First-principles data

Q: What does DFT (PBE) give for LaGeI in P-3m1, no. 164?
A: The net magnetic moment μ is 0.0 μB per atom.

Q: What does r2SCAN, from the optical spectrum give for Ti2MoRu in Fm-3m, no. 225?
A: The intraband plasma frequency is 7.14 eV.

Task: estimate the rev-vdW-DF2 result for GaSe5SCl3 in Cm, no. 8.
Answer: mass per unit volume 3.03 g/cm^3

Q: What does rVV10 give for wurtzite boron nitride?
A: The computed E_g (direct) is 8.228 eV.
As measured, BN (hexagonal (layered), P63/mmc) has a smallest direct gap of 6.42 eV (film, 300 K, photocurrent excitation spectroscopy).

Q: What does DD-r2SCANH with spin-orbit coupling give for PbLuAgF6 in P-6, no. 174?
A: The energy by which the lowest direct gap exceeds the band gap with the DD-r2SCANH functional is 0.14 eV.

Q: What does PET-OMAD give for NbOsSb in F-43m, no. 216?
A: The isochore slope dP/dT at 300 K computed with a machine-learned force field is 3.40 MPa/K.

Task: estimate the PBE+D3(BJ) result for a freestanding sheet of Hf2TiS6 in C2/m, no. 12 (2 layers).
Answer: energy of cleavage 0.4 J/m^2

Q: What does r2SCAN+rVV10 give for Ca3InAs3 in Pnma, no. 62?
A: The ΔH_f is -1.2 eV/atom.